DFT-PBEsol predicts that cubic Ba2CaFeO6 (110) (space group Fm-3m, #225) (5.8 Å film) has a magnetic moment of 0.21 μ_B/atom.
DFT-r2SCAN gives tetragonal BiU2N2 (space group I4/mmm, #139) a magnetic moment of 0.61 μ_B/atom.
r2SCAN+rVV10 predicts that monoclinic Pt3Te26 (space group C2/m, #12) has a magnetic moment of 0.00 μ_B/atom.
revTPSS predicts that C15 ZrFe2 (space group Fd-3m, #227) has a magnetic moment of 1.03 μ_B/atom. When ZrFe2 (Fd-3m) is measured, the net moment is 1.05 μB/atom (at 4.2 K).
DFT-r2SCAN gives trigonal Ca3MnBi2O9 (space group P-3m1, #164) a magnetic moment of 0.22 μ_B/atom.
r2SCAN+rVV10 gives orthorhombic EuIBr (space group Pnma, #62) a magnetic moment of 2.33 μ_B/atom.
r2SCAN+rVV10 predicts that Fe6ZnInN2 (space group C2/m) has a magnetic moment of 0.00 μ_B/atom.
DFT-r2SCAN gives rhombohedral Th4CN3 (space group R-3m, #166) a magnetic moment of 0.00 μ_B/atom.
DFT-r2SCAN predicts that triclinic Sc3NbMn8 (space group P1, #1) has a magnetic moment of 0.00 μ_B/atom.
DFT-r2SCAN gives orthorhombic RbCuHfS3 (space group Cmcm, #63) a magnetic moment of 0.00 μ_B/atom.
DFT-r2SCAN predicts that cubic TiTa2Nb (space group Fm-3m, #225) has a magnetic moment of 0.31 μ_B/atom.
MS1 gives cubic Mn4N (tetramanganese nitride) (space group Pm-3m, #221) a magnetic moment of 1.99 μ_B/atom. Experiment gives it a saturation moment per atom of 0.234 μB (ε, 77 K).
DFT-r2SCAN predicts that orthorhombic TmMn6Al6 (space group Imm2, #44) (remark: 4f moments left out) has a magnetic moment of 0.00 μ_B/atom.
DFT-r2SCAN gives SrRh2Sb2 (space group I4/mmm) a magnetic moment of 0.18 μ_B/atom.
DFT-r2SCAN predicts that cubic CoPtP (space group F-43m, #216) has a magnetic moment of 0.00 μ_B/atom.
DFT-r2SCAN gives tetragonal V2CuGa (space group P4/mmm, #123) a magnetic moment of 0.00 μ_B/atom.
BEEF-vdW predicts that orthorhombic GdPt (space group Pnma, #62) has a magnetic moment of 3.57 μ_B/atom. Experimentally, it has a saturation moment per atom of 3.35 μB (polycrystal, 4.2 K, spontaneous magnetization).
DFT-r2SCAN gives tetragonal Ti2NiRh (space group P4/mmm, #123) a magnetic moment of 0.00 μ_B/atom.
r2SCAN+U+rVV10 gives monoclinic RbCaMnBr5 (space group C2/c, #15) a magnetic moment of 0.00 μ_B/atom.
DFT-r2SCAN predicts that orthorhombic Gd3GaO6 (space group Cmc2_1, #36) (remark: the magnetic order is undecided) has a magnetic moment of 0.00 μ_B/atom.
r2SCAN+rVV10 predicts that cubic Cs7AgPb8 (space group Pa-3, #205) has a magnetic moment of 0.00 μ_B/atom.
DFT-r2SCAN predicts that rhombohedral K2SrCu3F12 (space group R-3m, #166) has a magnetic moment of 0.00 μ_B/atom.
r2SCAN+rVV10 gives trigonal CeH2Cl (space group P-3m1, #164) a magnetic moment of 0.25 μ_B/atom.
DFT-r2SCAN gives Ni7IrPt4 (space group P-3m1) a magnetic moment of 0.00 μ_B/atom.
DFT-r2SCAN predicts that trigonal LiTlNbF6 (space group P-31c, #163) has a magnetic moment of 0.11 μ_B/atom.
r2SCAN+rVV10 predicts that triclinic C14H11EuN2O11 (space group P-1, #2) has a magnetic moment of 0.15 μ_B/atom.
DFT-r2SCAN gives La3BeScS7 (space group P63) a magnetic moment of 0.00 μ_B/atom.
DFT-r2SCAN gives monoclinic Y2NiSi2 (space group C2/m, #12) a magnetic moment of 0.13 μ_B/atom.
DFT-r2SCAN gives Eu2Tc2O7 (space group Fd-3m) a magnetic moment of 1.36 μ_B/atom.
DFT-r2SCAN predicts that double perovskite NaGdMgWO6 has a magnetic moment of 0.00 μ_B/atom.
r2SCAN+rVV10 predicts that orthorhombic GeSi2Se6 (space group Fdd2, #43) has a magnetic moment of 0.00 μ_B/atom.
HSE03 gives CeTeCl (space group P4/nmm) a magnetic moment of 0.33 μ_B/atom.